| crystal | symmetry | system | experiment | theory | remark | net magnetization [Bohr magnetons per atom] |
|---|---|---|---|---|---|---|
| stillwellite-type AsBBaO$_{5}$ | - | - | - | DFT-r2SCAN | - | 0.0 |
| W4CoAl3 | Cm | on the lattice of Ti4CoAl3 | - | HISS | - | 0.3 |
| Cu$_{2}$Pd$_{6}$Ta | P-31m | - | - | DFT-r2SCAN | - | 0.0 |
| Nb4As3 | Cmcm | - | - | DFT-r2SCAN | - | 0.0 |
| FeLa$_{4}$O$_{8}$ | Cmmm | - | - | r2SCAN+U | - | 0.0 |
| GaTi$_{2}$ | Cmcm | - | - | DFT-r2SCAN | - | 0.0 |
| L12 InNi$_{3}$ | - | -1% uniaxial strain along [110] | - | DFT-PBEsol | - | 0.2 |
| Y2Rh | I4/mmm | - | - | DFT-r2SCAN | the magnetic order is undecided | 0.1 |
| O$_{4}$PuRb$_{2}$ | I4/mmm | - | - | DFT-r2SCAN | - | 0.0 |
| GaMoPd$_{6}$ | P4/mmm | - | - | DFT-r2SCAN | - | 0.0 |
| CuMn$_{4}$S$_{8}$ | F-43m | - | - | DFT-r2SCAN | - | 1.0 |
| AlNbNiTa | F-43m | on the lattice of TaMoNiAl | - | rMS-RPBEl | - | 0.0 |
| Ag$_{2}$Br$_{8}$NaSb | P2/m | - | - | r2SCAN+rVV10 | - | 0.1 |
| CrIn2Se2S2 | Imma | - | - | DFT-PBEsol | - | 0.4 |
| K3Cu3P2 | R-3m | - | - | r2SCAN+rVV10 | - | 0.0 |
| N$_{2}$TiY$_{2}$ | R-3m | - | - | DFT-r2SCAN | - | 0.0 |
| Ag$_{4}$MnO$_{3}$S | P1 | - | - | r2SCAN+rVV10 | the magnetic order is undecided | 0.0 |
| C$_{18}$H$_{18}$CoN$_{4}$O$_{6}$ | P-1 | - | - | r2SCAN+rVV10 | - | 0.1 |
| CoFe$_{2}$Ge | P4/mmm | - | CoFe2Ge (F-43m): saturation moment per atom = 1.25 μB (polycrystal, 5 K, SQUID magnetometry at 5 T) | DFT-r2SCAN | - | 1.8 |
| Hf$_{2}$Mg$_{3}$Sc$_{6}$Te$_{16}$ | R3m | - | - | r2SCAN+rVV10 | - | 0.0 |
| CMgTiZr$_{2}$ | P4/mmm | - | - | DFT-r2SCAN | - | 0.0 |
| Ti2Co3Sn | P-3m1 | - | - | DFT-r2SCAN | - | 0.5 |
| chalcopyrite BeGeP$_{2}$ | - | - | - | r2SCAN+rVV10 | - | 0.0 |
| U2O3Br4 | C2/m | - | - | r2SCAN+rVV10 | - | 0.0 |